{"formula": "CuBeGaSe3", "sg": "I-42d, No. 122", "case": "temperature: 300", "xc": "r²SCAN", "κL,c(300 K) from DFT (r2SCAN) + phonon BTE [W/mK]": 7.37}
{"formula": "pyrite-type MgSe2", "sg": "Pa-3, No. 205", "case": "temperature: 300", "xc": "r²SCAN", "κL,c(300 K) from DFT (r2SCAN) + phonon BTE [W/mK]": 6.36}
{"formula": "LuSi3O", "sg": "P-3m1", "case": "temperature: 300", "xc": "r2SCAN+rVV10", "κL,c(300 K) from DFT (r2SCAN) + phonon BTE [W/mK]": 4.51}
{"formula": "Mg2Pt3O8", "sg": "P63mc, No. 186", "case": "temperature: 300", "xc": "r²SCAN", "κL,c(300 K) from DFT (r2SCAN) + phonon BTE [W/mK]": 7.35}
{"formula": "Be6GeO8", "sg": "P-42m, No. 111", "case": "temperature: 300", "xc": "r²SCAN", "κL,c(300 K) from DFT (r2SCAN) + phonon BTE [W/mK]": 56.25, "relative increase in r²SCAN κ_lat at T = 300 K on removing phonon-isotope scattering [%]": 6.1}
{"formula": "AlCl3", "sg": "R-3c, No. 167", "case": "temperature: 300", "xc": "r²SCAN", "κL,c(300 K) from DFT (r2SCAN) + phonon BTE [W/mK]": 6.15, "relative increase in r²SCAN κ_lat at T = 300 K on removing phonon-isotope scattering [%]": 1.3}
{"formula": "Ga2Al4O9", "sg": "C2/m, No. 12", "case": "temperature: 300, grain: 20", "xc": "r²SCAN", "κL,c(300 K) from DFT (r2SCAN) + phonon BTE [W/mK]": 20.76}
{"formula": "wurtzite-derived ZnSiN2", "case": "temperature: 300, grain: 20", "xc": "r²SCAN", "κL,c(300 K) from DFT (r2SCAN) + phonon BTE [W/mK]": 62.85}
{"formula": "Al2SiTe", "sg": "I-42d, No. 122", "case": "temperature: 300", "xc": "r²SCAN", "κL,c(300 K) from DFT (r2SCAN) + phonon BTE [W/mK]": 14.78, "relative increase in r²SCAN κ_lat at T = 300 K on removing phonon-isotope scattering [%]": 5.1}
{"formula": "TlPbTa3O7(TeO3)F2", "sg": "P212121, No. 19", "case": "temperature: 300", "xc": "r²SCAN", "κL,c(300 K) from DFT (r2SCAN) + phonon BTE [W/mK]": 0.70}
{"formula": "NaMg2F5", "sg": "Cmcm, No. 63", "case": "temperature: 300", "xc": "r²SCAN", "κL,c(300 K) from DFT (r2SCAN) + phonon BTE [W/mK]": 2.76}
{"formula": "BaDyAgTe3", "sg": "Cmcm, No. 63", "case": "temperature: 300", "xc": "r2SCAN+rVV10", "κL,c(300 K) from DFT (r2SCAN) + phonon BTE [W/mK]": 1.23}
{"formula": "2H-WS2", "sg": "P63/mmc, No. 194", "case": "temperature: 300", "xc": "r2SCAN+D4", "κL,c(300 K) from DFT (r2SCAN) + phonon BTE [W/mK]": 2.97, "increase in lattice thermal conductivity on isotopic purification at 300 K (dispersion-corrected r2SCAN) [%]": 35.6, "experimental value": "thermal conductivity = 2.9 W/(m K) (along c, 295 K, frequency-domain thermoreflectance)"}